First-principles data

Q: What does r2SCAN give for Sc$_5$Rh$_4$In (P4/mmm)?
A: The imaginary part of the interband dielectric function at 3 eV is 8.7 and the imaginary part of the interband dielectric function at 5 eV is 13.

Q: What does r2SCAN, from the optical spectrum give for Hf$_6$C$_5$N (C2/m)?
A: The intraband plasma frequency is 4.59 eV.

Q: What does r2SCAN give for a neutral missing sulfur atom in LiSr$_4$SiS$_4$ (Pban) (S-rich limit)?
A: The formation energy is 5.08 eV.

Task: estimate the r2SCAN+rVV10 with HSE06 band edges result for magnesium substituting for indium in BiInS$_3$ (P2$_1$/m) (at the chemical potential limit most favorable to the defect).
Answer: defect formation energy ΔH$_D$,q (q = +1, E$_F$ = E$_V$) 0.78 eV and defect formation energy ΔH$_D$,q (q = -1, E$_F$ = E$_V$) 1.36 eV

Task: estimate the r2SCAN result for Li$_3$Pa$_3$ZrSe$_8$ (R$\bar{3}$m).
Answer: modulus of the Pa atomic spin moment with SO coupling 1.14 μB and modulus of the Zr atomic spin moment with SO coupling 0.44 μB

Q: What does r2SCAN+U+rVV10 give for Mn$_2$Br$_3$Cl (C2/m)?
A: The energy above the ground-state hull is 4 meV atom⁻¹ and the crystallographic density D$_x$ is 4.08 g/cc.

Task: estimate the r2SCAN+rVV10 result for Rb$_2$NaNbS$_4$ (Fddd).
Answer: magnetic moment 0.00 μB per atom

Q: What does r2SCAN give for In$_8$SnBi$_2$ (Immm)?
A: The imaginary part of the interband dielectric function at 0.5 eV is 161, the imaginary part of the interband dielectric function at 0.75 eV is 110, the imaginary part of the interband dielectric function at 1 eV is 83, the imaginary part of the interband dielectric function at 1.25 eV is 69, the imaginary part of the interband dielectric function at 1.5 eV is 51 and the imaginary part of the interband dielectric function at 2 eV is 23.

Q: What does r2SCAN give for LaNiRhSi$_2$ (I$\bar{4}$m2)?
A: The theoretical energy gap is 0.00 eV.

Task: estimate the HSE06+SOC result for CB electrons in TaN (P$\bar{6}$2m).
Answer: S at carrier concentration 1e+18 cm⁻³ and T = 900 K -2 uV/K, S at carrier concentration 1e+19 cm⁻³ and T = 900 K -2 uV/K, S at carrier concentration 1e+20 cm⁻³ and T = 900 K -2 uV/K and S at carrier concentration 1e+21 cm⁻³ and T = 900 K -5 uV/K

Q: What does r2SCAN+U give for Ba$_3$Ce$_2$O$_5$F$_2$ (I4/mmm)?
A: The electron density-of-states effective mass is 1.1 m_e, the CB effective density of states at 300 K is 2.8e+19 cm^-3, the energy distance to the next-lowest conduction band with the same spin orientation is 0.04 eV, the hole DOS mass m$_{dh}$ is 35 m_e, the effective density of states for holes at T = 300 K is 5.1e+21 cm^-3 and the energy separation to the next valence band of the same spin is 0.00 eV.

Q: What does r2SCAN+SOC give for p-type carriers in SrCa$_2$SbN (P4/mmm) (remark: The undoped crystal's own electrons and holes change the coefficient by 10 μV/K or more up to 10¹⁸ per cm³ at 600 K and up to 10¹⁹ at 900 K, and the second set's often at heavier doping and lower temperature too. Those values hang on the gap, and on giving electrons and holes the same relaxation time. r2SCAN usually makes a gap too narrow. HSE06 gives these bands a gap of 0.87 eV)?
A: The maximum PF/τ at 300 K with a Seebeck coefficient of at least 100 μV/K in magnitude is 3.0 ×10¹⁰ W/(m K² s), the maximum PF/τ at 600 K with a Seebeck coefficient of at least 100 μV/K in magnitude is 10 ×10¹⁰ W/(m K² s) and the maximum PF/τ at 900 K with a Seebeck coefficient of at least 100 μV/K in magnitude is 26 ×10¹⁰ W/(m K² s).

Q: What does r2SCAN give for Cs$_2$MgPd$_3$F$_{12}$ (R$\bar{3}$m)?
A: The average QTAIM charge of Cs is 0.95 e, the average QTAIM charge of Mg is 1.80 e, the average QTAIM charge of Pd is 1.53 e and the average QTAIM charge of F is -0.69 e.

Task: estimate the r2SCAN result for Ba$_5$Mg$_4$Zn$_4$ (I4/m).
Answer: average QTAIM charge of Ba 0.89 e, average QTAIM charge of Mg 0.81 e and average QTAIM charge of Zn -1.92 e

Task: estimate the r2SCAN shifted to the HSE06 gap result for dolomite-type BaTi(BO3)2 (R-3).
Answer: direct absorption edge (α = 1 μm⁻¹) 4.61 eV, theoretical absorption onset energy minus bandgap 0.36 eV, direct absorption edge (α = 10 μm⁻¹) 4.87 eV, α$_{direct}$ at λ = 589 nm 0.00 per μm and limiting efficiency of a 0.5-micrometre-thick solar cell based on the direct absorption spectrum 0.0 %

Q: What does r2SCAN give for SmRh$_4$B$_4$ (P4$_2$/nmc)?
A: The maximum phonon frequency is 735 cm^-1, the phonon band centre is 286 cm^-1, the equivalent Debye temperature for the first phonon frequency moment is 549 K, the widest phononic band gap is 151 cm^-1, the zero-point energy is 53.2 meV atom⁻¹ and the constant-volume specific heat capacity at 298 K is 0.308 J/g·K.

Task: estimate the r2SCAN with HSE06 band edges result for Pt on Mg's site in MgPd2PtO6 (Cmmm).
Answer: number of unpaired spins in charge state +1 1 and number of unpaired spins in charge state 0 0.00

In experiments on FeS2 (Pa-3), the thermal conductivity is 47.8 W/(m K) (single crystal, 295 K).
Task: estimate the PBEsol result for pyrite FeS$_2$.
Answer: lowest zone-center optical phonon frequency (negative if imaginary) 222.2 cm^-1, average κ$_L$ at 300 K 49.35 W/(m·K) and average κ$_L$ at 300 K (isotopically pure) 53.42 W/(m·K)

Task: estimate the M06-SX result for Zr3Ir2RhAl3 (P-62m).
Answer: theoretical energy gap 0.00 eV

Task: estimate the r2SCAN result for Y2Au4Zn3Al (P-4m2).
Answer: Y 4d orbital occupancy per atom 2.2, centre of gravity of the occupied Y 4d states with respect to the Fermi energy -2.36 eV, Au 5d orbital occupancy per atom 9.7, centre of gravity of the occupied Au 5d states with respect to the Fermi energy -5.12 eV, Zn 3d orbital occupancy per atom 10 and centre of gravity of the occupied Zn 3d states with respect to the Fermi energy -7.53 eV

Task: estimate the r2SCAN+SOC result for CsNaV$_2$O$_6$ (C2/c).
Answer: spin splitting ΔE$_{VB}$ 0.00 meV, VB spin-splitting coefficient α 0.00 eV Å, energy separation of the spin-split conduction bands 0.00 meV and k-linear conduction-band spin-splitting coefficient 0.00 eV Å

Task: estimate the r2SCAN+U result for TlSr2Cu2AmO7 (Pmm2).
Answer: magnetic moment 0.00 μB per atom

Task: estimate the r2SCAN+U result for BiNiTaO$_6$ (P4$_2$nm).
Answer: energy separation to the next valence band of the same spin 0.00 eV

Task: estimate the r2SCAN+rVV10 with HSE06 band edges result for hafnium substituting for scandium in ScI$_3$ (R$\bar{3}$) (at the chemical potential limit most favorable to the defect) (remark: further charges may be stable).
Answer: ΔH$_f$ (E$_F$ = E$_{VBM}$ + E$_g$/2) -0.30 eV

Q: What does r2SCAN+rVV10 give for TlErP2Se6 (P21)?
A: The effective mass of electrons is 1.50 m_e.

Task: estimate the r2SCAN result for Ag$_2$AlBSe$_4$ (I$\bar{4}$).
Answer: magnetic moment 0.00 μB per atom

Q: What does r2SCAN+rVV10 shifted to the HSE06 gap give for NaYCl$_4$ (P2/c)?
A: The direct absorption edge (α = 1 μm⁻¹) is 6.19 eV, the theoretical absorption onset energy minus bandgap is 0.15 eV, the direct absorption edge (α = 10 μm⁻¹) is 6.45 eV, the α$_{direct}$ at λ = 589 nm is 0.00 per μm and the limiting efficiency of a 0.5-micrometre-thick solar cell based on the direct absorption spectrum is 0.0 %.

Q: What does r2SCAN+U give for Cu9V4O18Cl2 (P-1)?
A: The average QTAIM charge of Cu is 1.26 e, the average QTAIM charge of V is 2.30 e, the average QTAIM charge of O is -1.06 e and the average QTAIM charge of Cl is -0.71 e.

Task: estimate the r2SCAN+U+rVV10 result for the (105) surface of Ca3Fe2O5Cl2 (I4/mmm) (ending in half a plane of Ca over O).
Answer: filled surface-state level above E$_v$ 0.39 eV, energy separation of unfilled surface states below the conduction-band bottom 0.43 eV and direction-averaged surface stress (tensile positive) 1.5 N/m

Q: What does r2SCAN give for KHgInF$_6$ (P$\bar{3}$1c)?
A: The first-neighbor distance r(In–F) is 2.09 Å, the first-neighbor distance r(Hg–F) is 2.32 Å and the first-neighbor distance r(K–F) is 2.67 Å.

Q: What does PBEsol give for ScNi2In (Fm-3m)?
A: The lowest zone-center optical phonon frequency (negative if imaginary) is 124.9 cm^-1.

Task: estimate the r2SCAN result for CaB$_2$O$_2$(OH)$_4$ (C2/c).
Answer: VB1–VB2 splitting 0.00 eV